DFT results

We ran SevenNet-l3i5 (machine-learned potential) on Zn at the Cu position (Zn_Cu) in tetragonal ScPd2Cu (#123) (substitution level 1/8) and found that its substitution energy is -0.4 eV.
When orthorhombic Sc2Pd5Zn (#55) is calculated with r2SCAN, the CIELAB lightness L* is 82, the a* is -3, the CIELAB b* is -1 and the metric chroma C*ab is 3.
When ReV2S2Se4 (P3m1) is calculated with TASK, the density of states within about 0.2 eV of the Fermi energy is 0.268 states/eV per atom, the spin polarization near EF is 65.41 % and the maximum spin magnetic moment on a single atom is 1.391 Bohr magnetons.
We ran r2SCAN with HSE06 band edges on the zirconium monosilicide/silicon(100) metal-semiconductor junction, with S segregated at the interface (remark: this method failed its lab check) and found that its electron injection barrier is 0.44 eV and its hole injection barrier is 0.68 eV.
When hexagonal SrPd6Sb4 (#187) is calculated with r2SCAN, the ε″ (interband, 3 eV) is 9.2 and the ε″ (interband, 5 eV) is 7.1.
We ran r2SCAN on triclinic Ag2Zn3Ga (#2) and found that its D(EF) is 0.21 per eV per atom.
We ran r2SCAN on Ga2Si2O7 (P21/c) and found that its lattice thermal conductivity along the a axis at room temperature from the Boltzmann transport equation with r2SCAN is 10.70 W/(m K), its b-axis lattice thermal conductivity at room temperature from the Boltzmann transport equation with r2SCAN is 10.48 W/(m K), its κph ∥ c (300 K, BTE, r2SCAN) is 9.00 W/(m K), its phonon mean-free-path at a normalised accumulated thermal conductivity of 0.5 at room temperature (Peierls–Boltzmann equation, r²SCAN) is 76.8 nm, its r2SCAN-BTE orientationally averaged lattice thermal conductivity at room temperature in the isotopically pure limit is 10.27 W/(m K) and its four-phonon contribution to the total scattering rate of heat-carrying phonons at room temperature (BTE, r2SCAN) is 6.0 %.
We ran r2SCAN+U on triclinic MgV3O6 (#1) and found that its energy above the ground-state hull is 95 meV per atom and its mass density is 4.05 g/cm^3.
When monoclinic TlSbO2 (#13) is calculated with r2SCAN, the heat of formation is -1.2 eV per atom.
We ran r2SCAN on orthorhombic zinc metasilicate pyroxene (remark: without LO-TO splitting) and found that its maximum zone-center phonon frequency (no LO-TO splitting) is 1114 cm^-1.
We ran r2SCAN+U on tetragonal BiCrIrO6 (#102) and found that its Pugh's ratio B/G is 2.21, its longitudinal wave velocity is 5.84 km/s, its transverse speed of sound is 3.10 km/s, its mean sound speed is 3.47 km/s, its θD is 456 K and its minimum lattice contribution to the thermal conductivity is 1.3 W/(m K).
When monoclinic NaCa2OsO6 (#14) is calculated with HSE06, the calculated minimum direct band gap is 1.22 eV.
We ran r2SCAN on trigonal Hf2PdCu3Al2 (#156) and found that its Hf 5d contribution to N(EF) in states per eV per Hf atom is 0.60, its Pd 4d contribution to N(EF) in states per eV per Pd atom is 0.14, its Cu 3d contribution to N(EF) in states per eV per Cu atom is 0.088 and its Al 3p contribution to N(EF) in states per eV per Al atom is 0.25.
We ran LDA on monoclinic In2GaAlSe4 (#5) and found that its harmonic mean of the directional hole effective masses is 0.529 mₑ.
When a H vacancy defect (Vac_H) in triclinic C14H14N12O6Zn (#2) (Wyckoff site 2i, x = 0.1, y = 0.56, z = 0.29) is calculated with r2SCAN+rVV10 with HSE06 band edges, the number of unpaired electrons (q = +1) is 0.00, the number of unpaired electrons (q = 0) is 1 and the number of unpaired electrons (q = -1) is 0.00.
As measured, TiAl3 (phase not stated) has a resistivity of 16.5 μΩ cm (fused sample). We ran r2SCAN on D023 TiAl3 (I4/mmm) and found that its bulk resistivity at room temperature is 11 μΩ cm.
We ran r2SCAN on Ca2AgAl (P4/mmm) and found that its CIELAB lightness L* is 73, its a* is 3, its CIELAB b* is -5 and its metric chroma C*ab is 6.
We ran r2SCAN+U on the (001) facet of orthorhombic CuFeO(PO4) (#62) and found that its surface energy γ is 0.7 J m⁻².
When LiC12 (P6/mmm) is calculated with r2SCAN+rVV10, the ε″ (interband, 0.5 eV) is 3.1, the ε″ (interband, 0.75 eV) is 0.97, the ε″ (interband, 1 eV) is 0.66, the ε″ (interband, 1.25 eV) is 1.0, the ε″ (interband, 1.5 eV) is 1.5 and the ε″ (interband, 2 eV) is 1.8.
We ran r2SCAN on tetragonal CaFeNiGe2 (#119) and found that its net magnetization is 0.0 Bohr magnetons per atom.
We ran r2SCAN+rVV10 on monoclinic RbPdSe (#12) and found that its width of the energy range where the principal components of Re ε differ in sign is 1.84 eV and its average interband ε₂ between 800 and 2500 nm is 1.3.
When TiSbSe4 (C2/m) is calculated with r2SCAN+rVV10, the basal spacing of the crystal is 6.09 angstrom and the shortest interatomic distance between layers is 3.58 angstrom.
We ran r2SCAN on orthorhombic SrRhGe3 (001) (#65) and found that its surface energy γ is 1.0 J m⁻².
When Sn2P2Se6 (P21/c) is measured, the band gap is 1.73 eV (single crystal). We ran MS2 on monoclinic Sn2P2Se6 (tin selenohypodiphosphate) (#14) and found that its calculated minimum direct band gap is 1.66 eV.
We ran Meep, on r2SCAN+rVV10 on cubic Ru2GaGe (#225) and found that its dense-line contrast of the mask is 99.3 % and its best focus (BF) difference between two pitches on the photomask is 9.1 nm.
We ran r2SCAN on hexagonal Sc2NI (#194) and found that its heat of formation is -1.3 eV per atom.
When orthorhombic NaZn3GaS5 (#19) is calculated with HSE06, the calculated band gap Eg is 3.4 eV.
When monoclinic GeVSe4 (#10) is calculated with r2SCAN+rVV10, the B is 24.3 GPa.
Experimentally, CH4N2S (Pmc21) has a = 8.519 Å (123 K, diffraction, on the paper's own axes). When CH4N2S (Pmc21) is calculated with HSE06+D3, the lattice parameter a is 8.454 angstrom, the length of lattice vector b is 5.492 angstrom, the lattice parameter c is 7.511 angstrom, the mass density is 1.450 g/cm^3, the mean NN distance is 1.139 angstrom and the minimum first-shell coordination distance d_min of N is 1.010 angstrom.
When trigonal ScTi3Se6S2 (#164) is calculated with r2SCAN+rVV10, the bulk modulus is 41 GPa.
When hexagonal Ti4InPbN2 (#187) is calculated with r2SCAN, the density of states within about 0.2 eV of the Fermi energy is 0.631 states/eV per atom.
We ran r2SCAN on hexagonal ScFe3Si2 (30-31) (#191) and found that its work function Φ is 4.0 eV.